{"formula": "KRbC2 (Pnma, Z = 4, 298 K, laboratory powder X-ray diffraction)", "source": "experimental", "unit-cell volume [Å³]": 404.4}
{"formula": "Tl4Si5O12 (C2/c, 84 atoms per cell, 293 K, diffraction)", "source": "experimental", "unit-cell volume [Å³]": 1392}
{"formula": "FeBr2 (hexagonal, P-3m1, 3 atoms per cell)", "source": "experimental", "unit-cell volume [Å³]": 74.75}
{"formula": "Tb2Tl (P63/mmc, 6 atoms per cell, diffraction)", "source": "experimental", "unit-cell volume [Å³]": 166.9}
{"formula": "CaPb3 (Pm-3m, Z = 1, diffraction)", "source": "experimental", "unit-cell volume [Å³]": 117}
{"formula": "LaRuSi3 (tetragonal BaNiSn3 type, I4mm, Z = 2, powder X-ray diffraction)", "source": "experimental", "unit-cell volume [Å³]": 180.3}
{"formula": "C8H8F4O8Zn (P-1, Z = 1, 293 K, diffraction)", "source": "experimental", "unit-cell volume [Å³]": 290.5}
{"formula": "KBCF6 (P21/c, Z = 4, diffraction)", "source": "experimental", "unit-cell volume [Å³]": 491.3}
{"formula": "HgO (trigonal, P3112, 6 atoms per cell)", "source": "experimental", "unit-cell volume [Å³]": 96.19}
{"formula": "Tl2Mo6Se6 (Tl2Mo6Se6 type, P63/m, Z = 1, single crystal, X-ray diffraction)", "source": "experimental", "unit-cell volume [Å³]": 308.7}
{"formula": "NiCrO4 (Cmcm, Z = 4, powder, X-ray diffraction)", "source": "experimental", "unit-cell volume [Å³]": 277.6}
{"formula": "LiI (α, NaCl type, Fm-3m, Z = 4, 298 K)", "source": "experimental", "unit-cell volume [Å³]": 218.8}